DFT results

According to r²SCAN, RhNi₄Cu₄(110) [I4/mmm] (10.7 Å thin film) has a magnetic moment of 0.37 μB/atom.
At the GGA-PBEsol level, L12 MnPt₃ shows a magnetic moment of 1.04 μB/atom. Experiment gives MnPt3 (Pm-3m) a saturation moment per atom of 1.01 μB.
According to r²SCAN, Cu₂V₂O₇ (copper pyrovanadate) [Fdd2] has a magnetic moment of 0.00 μB/atom.
According to r2SCAN+U, KY₂MnO₅ [Immm] has a magnetic moment of 0.00 μB/atom.
At the HSE level, VNiSi(010) [Pnma] (3.5 Å thin film) shows a magnetic moment of 0.51 μB/atom.
According to HSE, BaGa₂GeS₆ (BGGS) [P1] has a magnetic moment of 0.00 μB/atom.
According to r2SCAN+U, FeSeO₄ (iron(II) selenate) [Cmcm] has a magnetic moment of 0.00 μB/atom.
At the r2SCAN+U level, La₂CuO₄ (lanthanum cuprate) [Cmce] shows a magnetic moment of 0.00 μB/atom.
According to r²SCAN, ScZrTe₃ [R3m] has a magnetic moment of 0.00 μB/atom.
At the PBEsol+SOC level, H₂V₂O₅(100) [C2/m] (6.0 Å thin film) shows a magnetic moment of 0.22 μB/atom.
According to PBE0, Ag₃CrF₆ [R3̄c] (remark: the magnetic order is undecided) has a magnetic moment of 0.30 μB/atom.
At the r2SCAN+U+rVV10 level, CrHI₄ [C2/c] shows a magnetic moment of 0.50 μB/atom.
At the r²SCAN level, NbV2Au2 [I4/mmm] shows a magnetic moment of 0.00 μB/atom.
According to r²SCAN, Cu₃Ga [I4/mmm] has a magnetic moment of 0.00 μB/atom.
At the r²SCAN level, Mg₂CoNiIr₂ [Ama2] shows a magnetic moment of 0.00 μB/atom.
At the r2SCAN+rVV10 level, C₃₀H₂₂Cl₄CuN₈O₄ [P1̄] shows a magnetic moment of 0.01 μB/atom.
According to r²SCAN, tetragonal perovskite strontium tantalum oxynitride has a magnetic moment of 0.00 μB/atom.
According to r²SCAN, Ce₄O₅ [I4/m] has a magnetic moment of 0.00 μB/atom.
At the r²SCAN level, Ba2InZrO6 [Fm-3m] shows a magnetic moment of 0.10 μB/atom.
At the r²SCAN level, CoUS3 [Pnma] shows a magnetic moment of 0.60 μB/atom.
According to r2SCAN+rVV10, RuGa₂ [Fddd] has a magnetic moment of 0.00 μB/atom.
At the r2SCAN+U level, Ba₄Mn₄SbO₃(PO₄)(P₂O₇)₃ [P1] shows a magnetic moment of 0.00 μB/atom.
At the r2SCAN+U level, KNiPO₄·H₂O [Pmn2₁] shows a magnetic moment of 0.00 μB/atom.
At the GGA-PBEsol level, MnAl4 [Im-3m] (on the lattice of MnGa4) shows a magnetic moment of 0.00 μB/atom.
At the r²SCAN level, Ta₂MoN₅ [Pma2] shows a magnetic moment of 0.00 μB/atom.
According to r²SCAN, Sc₅NiRu₄ [P4/mmm] has a magnetic moment of 0.00 μB/atom.
According to r²SCAN, LaRu₂SnN [Cmcm] has a magnetic moment of 0.00 μB/atom.
At the HSE level, MnZrO3 [R-3] shows a magnetic moment of 0.00 μB/atom.
At the r²SCAN level, La₂Ni₁₅Cu₂ [R3̄m] shows a magnetic moment of 0.36 μB/atom.
According to r²SCAN, YbNi₃Ga₂ [P6/mmm] has a magnetic moment of 0.04 μB/atom.
At the r²SCAN level, Th6Mn23-type Y₆Fe₂₃ shows a magnetic moment of 1.88 μB/atom. As measured, it has a saturation moment per atom of 1.57 μB (Th6Mn23 type, powder, 4.2 K, Faraday magnetometry).
At the r²SCAN level, Ti₂CoPt₉ [P4/mmm] shows a magnetic moment of 0.00 μB/atom.